Simulation summary

tetragonal CaCo2SiAs in P4/mmm by r2SCAN -> formation energy -0.56 eV/atom
orthorhombic dirubidium selenide in Pnma by r²SCAN+rVV10 -> magnetic moment 0.00 μB/atom
cubic YCd3 in Fm-3m, (331) face by r2SCAN -> surface energy 0.95 J/m2
orthorhombic Y2AsPo5 in Amm2 by r²SCAN+rVV10, from the optical spectrum -> plasma energy of the free electrons 5.07 eV
tetragonal NbSiC2 in P-4m2 by LDA -> elastic Debye temperature 462.6 K
orthorhombic tin(II) fluoride in Pbcn by r²SCAN+rVV10 -> magnetic moment 0.00 μB/atom
Cs3Co2O5 in P1 by r²SCAN+U -> magnetic moment 0.10 μB/atom
tetragonal MgZn2O3 in I-4m2, +2% (100) biaxial strain, out-of-plane dimension fixed by HSE06@PBE -> calculated smallest direct gap 3.075 eV [experiment: MgZn2O3 (alloy, P63mc): band gap 3.99 eV (film, optical transmission)]
hexagonal potassium fluorogermanate in P63mc by r2SCAN -> magnetic moment 0.00 μB/atom
rock salt hafnium mononitride, under uniaxial strain of +0.8% in the [110] direction by r2SCAN -> density of states within about 0.2 eV of the Fermi level 0.298 states/eV per atom, mean Fermi velocity 11.07 10⁵ m/s, Drude plasma energy (mean over directions) 9.310 eV, resistivity times mean free path, ρλ (mean over directions) 6.537 10⁻¹⁶ Ω m², energy relative to the unstrained cell 0.884 meV/atom, uniaxial stress, positive in tension 2.954 GPa [experiment: HfN (Fm-3m): plasma energy 8.01 eV (film, 295 K, Drude-Lorentz fit to published optical spectra)]
SrMg2Sb2 in P-3m1 by r2SCAN -> magnetic moment 0.00 μB/atom
cubic LiSn3 in Pm-3m by r2SCAN -> density 6.13 g/cm³, energy above competing phases 110 meV/atom, cohesive energy 2.89 eV/atom, states at Fermi level 0.49 per eV per atom
cubic Nb3Sb in Pm-3n by PBE (remark: without LO-TO splitting) -> highest zone-center phonon 234 cm-1 [experiment: highest zone-centre phonon 264.6 cm⁻¹ (single crystal, 33 K, Raman scattering)]
LuCu2Ge2 in I4/mmm by r2SCAN -> density 9.19 g/cm³, energy above competing phases 6 meV/atom, cohesive energy 4.44 eV/atom, states at Fermi level 0.18 per eV per atom
tetragonal Cs2AgAuCl6 in I4/mmm by HSE06 -> calculated band gap 1.03 eV
hexagonal LaAuGe in P63mc, +0.75% biaxial strain parallel to (0001) by LDA -> volume 22.6 Å³/atom [experiment: unstrained LaAuGe (P63mc): volume 23.45 Å³/atom (diffraction)]
orthorhombic CsRbAu in Cmcm by r2SCAN -> formation energy -0.22 eV/atom
tetragonal TlPaO4 in P-4m2 by PBEsol -> magnetic moment 0.00 μB/atom
orthorhombic Sr3Tl2Ge in Cmcm by r²SCAN+rVV10 -> width of the hyperbolic range of photon energy 0.59 eV, chroma C* 1, lightness L* 75, redness a* 0.00, yellowness b* -1, least plasma energy over polarisations 0.83 eV
Ni2Si in P-62m, no spin by r2SCAN -> density 7.51 g/cm³, cohesive energy 5.18 eV/atom, states at Fermi level 0.30 per eV per atom [experiment: Ni2Si (orthorhombic, Pnma): density 7.4 g/cm³ (298 K)]
SrSn2Si2 in P-3m1 by PBEsol -> resistivity at 300 K 24.2 μΩ cm
tetragonal ZnGa2GeN4 in I-4 by r²SCANh -> magnetic moment 0.00 μB/atom
delafossite CuCoO2 in R-3m by r2SCAN -> electronic permittivity by r2SCAN 10.44
WHfS2Te2 in P3m1 by rev-vdW-DF2 -> calculated band gap 0.00 eV